Calculated properties

| compound | space group | system | measured | theory | remark | result |
|---|---|---|---|---|---|---|
| alpha-quartz SiO2 | - | Cu at an interstitial site | - | PBE0 | the host may rearrange around Cu_i(-1) | charge-state transition level (+1/−1) referenced to the VBM 6.25 eV |
| melt-quenched amorphous Ge19Se72S9 (at.%) | - | - | - | r²SCAN+rVV10 | a learned potential made the glass | average Ge Born effective charge Z* 2.40 e; average S Born effective charge Z* -1.26 e; average Se Born effective charge Z* -0.48 e |
| Ga2Sb2Se3Te3 | P2/m | - | - | LDA | - | V/N 26.0 Å^3/atom |
| ZrPt5 | Cmmm | - | - | SevenNet-0 (machine-learned potential) | - | V/N 16.4 Å^3/atom |
| Rb2Zn3O4 | C2/c | - | - | r2SCAN | - | electron band mass 0.31 m0 |
| GeVO4 | Cmmm | - | - | HSE06 | - | largest unsigned sphere-projected magnetic moment among vanadium sites 0.79 μ_B |
| LaMg2Pd4Al | R-3m | - | - | r2SCAN | - | ε2^inter(3 eV) 7.0; ε2^inter(5 eV) 5.0 |
| RbYbS2(10-11) | R-3m | terminated by half a plane of Rb, with S beneath | - | r²SCAN+rVV10 | - | E_surf 0.66 J/m² |
| 3R-CuInO2 | - | - | a = 3.292, c = 17.388 Å (diffraction) | HSE06 | - | lattice parameter along the a axis 3.310 Å; lattice constant c 17.34 Å; mass density 6.368 g/cc; average nearest-neighbor distance 1.924 Å; minimum first-shell coordination distance d_min of O 1.838 Å; maximum first-shell O–neighbour separation r_max 1.838 Å |
| BaIrSb2 | R-3m | - | - | r²SCAN+rVV10 | - | Ba 5p orbital occupancy per atom 6.0; occupied Ba 5p band center relative to the Fermi level -13.89 eV; Ir 5d orbital occupancy per atom 8.3; occupied Ir 5d band center relative to the Fermi level -2.57 eV; Sb 5s orbital occupancy per atom 1.7; occupied Sb 5s band center relative to the Fermi level -9.67 eV |
| C6H2BrF3 | Pc | - | - | r²SCAN+rVV10 | - | mean Bader atomic volume of carbon 9.4 Å^3; mean Bader atomic volume of hydrogen 5.7 Å^3; mean Bader atomic volume of bromine 33.3 Å^3; mean Bader atomic volume of fluorine 15.6 Å^3 |
| rock-salt ZrC | Fm-3m | - | resistivity = 42 μΩ cm (298 K) | r2SCAN | - | ρ(300 K) 18.0 uOhm cm |